Computed values

Y2Ru3Si3 (Pmmn) was studied in r2SCAN, where its mean atomic volume equals 17.8 Å^3/atom.
BaAg2SnAs (I4mm) was studied in r2SCAN+rVV10, where its mean atomic volume equals 24.8 Å^3/atom.
Within r2SCAN, Mg2TaPd9 (P4/mmm) is found to have a mean atomic volume of 15.2 Å^3/atom.
Zr2TiCo4As4 (Pm) was studied in r2SCAN, where its mean atomic volume equals 15.4 Å^3/atom.
Within BLYP, Sc2RuIn (P4/mmm) is found to have a mean atomic volume of 20.6 Å^3/atom. In experiments on it, the volume is 19.23 Å³/atom (293 K, diffraction).
Within r2SCAN, Ba3Ga3N5 (C2/c) is found to have a mean atomic volume of 17.4 Å^3/atom. In experiments on it, the volume is 17.38 Å³/atom (293 K, diffraction).
Within r2SCAN, Ba4Sr2Pd (C2/m) is found to have a mean atomic volume of 55.7 Å^3/atom.
H4MnAs3NS6 (R3) ((0001) in-plane biaxial strain of +1.5%) was studied in HSE06, where its mean atomic volume equals 19.2 Å^3/atom. When unstrained H4MnAs3NS6 (R3) is measured, the volume is 17.63 Å³/atom (93 K, diffraction).